Measured properties

According to lab measurements, Hg2TeO3 (Pma2, 12 atoms per cell, diffraction) has a unit-cell volume of 236.2 Å³. In the laboratory, TiTe (NiAs type, P63/mmc, Z = 2, 298 K) shows a unit-cell volume of 81.35 Å³. In the laboratory, C13H13BrN2O (P-1, Z = 2, 173 K, diffraction) shows a unit-cell volume of 613.7 Å³. According to lab measurements, Cs2GeO3 (P21/c, Z = 12, diffraction) has a unit-cell volume of 1620 Å³. According to lab measurements, KNpAgS3 (Cmcm, Z = 4, single crystal, 296 K, single-crystal X-ray diffraction) has a unit-cell volume of 591.6 Å³. According to lab measurements, CuI (zinc blende (gamma), F-43m, 8 atoms per cell, single crystal, X-ray diffraction) has a unit-cell volume of 221.8 Å³. In the laboratory, ThNi5 (P6/mmm, 6 atoms per cell, diffraction) shows a unit-cell volume of 84.14 Å³. According to lab measurements, Cs3Sb (Fm-3m, Z = 4) has a unit-cell volume of 766.1 Å³.